DFT results

At the r2SCAN+rVV10 level, BiGdNa [I4/mmm] (remark: the magnetic order is undecided) shows a highest magnetic moment on any atom of 7.50 μ_B, a magnetisation μ$_{0M}$ of 0.94 T, a spin polarization ratio at the Fermi energy (absolute value) of 63 % and an energy of the lowest non-ferromagnetic order relative to the ferromagnetic state of -1 meV per magnetic atom.

At the r²SCAN level, CoIr [Pmma] shows a highest magnetic moment on any atom of 2.00 μ_B, a magnetisation μ$_{0M}$ of 0.00 T, a spin polarization ratio at the Fermi energy (absolute value) of 0.00 % and an energy of the lowest non-ferromagnetic order relative to the ferromagnetic state of -21 meV per magnetic atom.

At the r²SCAN level, AuNi$_{12}$VZn$_2$ [I4/mmm] shows a highest magnetic moment on any atom of 0.51 μ_B, a magnetisation μ$_{0M}$ of 0.27 T and a spin polarization ratio at the Fermi energy (absolute value) of 63 %.

At the r2SCANh level, Bi$_2$FeO$_{12}$Ta$_3$ [Pc] shows a highest magnetic moment on any atom of 3.96 μ_B, a magnetisation μ$_{0M}$ of 0.00 T and an energy of the lowest non-ferromagnetic order relative to the ferromagnetic state of -7 meV per magnetic atom.

According to r2SCAN+rVV10, La$_3$Sn$_2$Zn [Pnma] (remark: the magnetic order is undecided) has a highest magnetic moment on any atom of 0.16 μ_B, a magnetisation μ$_{0M}$ of 0.07 T, a spin polarization ratio at the Fermi energy (absolute value) of 65 % and an energy of the lowest non-ferromagnetic order relative to the ferromagnetic state of 3 meV per magnetic atom.

At the r²SCAN level, Gd$_4$O$_5$ [Pbca] shows a highest magnetic moment on any atom of 6.90 μ_B, a magnetisation μ$_{0M}$ of 0.00 T and an energy of the lowest non-ferromagnetic order relative to the ferromagnetic state of -24 meV per magnetic atom.

According to r²SCAN, IrO$_4$Pb$_2$ [P4$_2$/mbc] has a highest magnetic moment on any atom of 0.32 μ_B, a magnetisation μ$_{0M}$ of 0.00 T, a spin polarization ratio at the Fermi energy (absolute value) of 0.00 % and an energy of the lowest non-ferromagnetic order relative to the ferromagnetic state of -9.3 meV per magnetic atom.

At the r²SCAN level, FeCoAs [F-43m] shows a highest magnetic moment on any atom of 3.05 μ_B, a magnetisation μ$_{0M}$ of 1.13 T, a spin polarization ratio at the Fermi energy (absolute value) of 100 % and an energy of the lowest non-ferromagnetic order relative to the ferromagnetic state of 125 meV per magnetic atom.

At the r²SCAN level, O$_{28}$P$_8$WZr$_3$ [P1] (remark: the magnetic order is undecided) shows a highest magnetic moment on any atom of 0.89 μ_B, a magnetisation μ$_{0M}$ of 0.04 T and an energy of the lowest non-ferromagnetic order relative to the ferromagnetic state of 0.0 meV per magnetic atom.

Experimentally, Co2KSe2 (I4/mmm) has an ordered moment of 0.6 μB (for Co, powder neutron diffraction). At the GGA-PBEsol level, Co$_2$KSe$_2$ [I4/mmm] shows a highest magnetic moment on any atom of 0.81 μ_B, a magnetisation μ$_{0M}$ of 0.23 T, a spin polarization ratio at the Fermi energy (absolute value) of 33 % and an energy of the lowest non-ferromagnetic order relative to the ferromagnetic state of 6 meV per magnetic atom.

According to r²SCAN, AlC$_2$Ti$_4$ [Cmcm] has a highest magnetic moment on any atom of 0.24 μ_B, a magnetisation μ$_{0M}$ of 0.00 T, a spin polarization ratio at the Fermi energy (absolute value) of 0.00 % and an energy of the lowest non-ferromagnetic order relative to the ferromagnetic state of -5 meV per magnetic atom.

At the r²SCAN level, SbSrZr [P4/nmm] (remark: the magnetic order is undecided) shows a highest magnetic moment on any atom of 0.13 μ_B, a magnetisation μ$_{0M}$ of 0.00 T, a spin polarization ratio at the Fermi energy (absolute value) of 0.00 % and an energy of the lowest non-ferromagnetic order relative to the ferromagnetic state of -1 meV per magnetic atom.

According to r2SCAN+U, Cu$_2$O$_{11}$Ta$_3$Ti [Cc] (remark: the magnetic order is undecided) has a highest magnetic moment on any atom of 0.62 μ_B, a magnetisation μ$_{0M}$ of 0.06 T and an energy of the lowest non-ferromagnetic order relative to the ferromagnetic state of 0.0 meV per magnetic atom.

According to r²SCAN, Si$_2$Y$_3$ [Cmmm] (remark: the magnetic order is undecided) has a highest magnetic moment on any atom of 0.20 μ_B, a magnetisation μ$_{0M}$ of 0.09 T and a spin polarization ratio at the Fermi energy (absolute value) of 31 %.

According to r2SCANh, Al$_4$Cr$_2$GaO$_{18}$V$_5$ [P-1] has a highest magnetic moment on any atom of 2.40 μ_B, a magnetisation μ$_{0M}$ of 0.00 T and an energy of the lowest non-ferromagnetic order relative to the ferromagnetic state of -29 meV per magnetic atom.

At the r²SCAN level, CrMoN$_4$Y [Cm] (remark: the magnetic order is undecided) shows a highest magnetic moment on any atom of 1.96 μ_B, a magnetisation μ$_{0M}$ of 0.35 T and a spin polarization ratio at the Fermi energy (absolute value) of 15 %.

According to r2SCAN+U, Ni$_3$O$_{16}$Zn$_{10}$ [Cmce] has a highest magnetic moment on any atom of 0.77 μ_B, a magnetisation μ$_{0M}$ of 0.01 T, a spin polarization ratio at the Fermi energy (absolute value) of 60 % and an energy of the lowest non-ferromagnetic order relative to the ferromagnetic state of 9 meV per magnetic atom.

According to r²SCAN, Mn$_3$O$_4$Zn [I-42m] has a highest magnetic moment on any atom of 3.87 μ_B, a magnetisation μ$_{0M}$ of 0.00 T and an energy of the lowest non-ferromagnetic order relative to the ferromagnetic state of -200 meV per magnetic atom.

According to r²SCAN, Cr$_7$Ge [P4/nmm] has a highest magnetic moment on any atom of 2.74 μ_B, a magnetisation μ$_{0M}$ of 0.23 T and a spin polarization ratio at the Fermi energy (absolute value) of 85 %.

At the r2SCAN+U level, Ge$_2$NiO$_6$Zn [C2/c] shows a highest magnetic moment on any atom of 1.71 μ_B, a magnetisation μ$_{0M}$ of 0.00 T and an energy of the lowest non-ferromagnetic order relative to the ferromagnetic state of -2 meV per magnetic atom.

According to HSE06, LiNbNiO$_4$ [P4$_1$22] has a highest magnetic moment on any atom of 1.69 μ_B, a magnetisation μ$_{0M}$ of 0.00 T and an energy of the lowest non-ferromagnetic order relative to the ferromagnetic state of -2 meV per magnetic atom.

According to r2SCAN+rVV10, Se$_5$SiV$_2$ [P-1] has a highest magnetic moment on any atom of 2.33 μ_B, a magnetisation μ$_{0M}$ of 0.16 T, a spin polarization ratio at the Fermi energy (absolute value) of 85 % and an energy of the lowest non-ferromagnetic order relative to the ferromagnetic state of -8 meV per magnetic atom.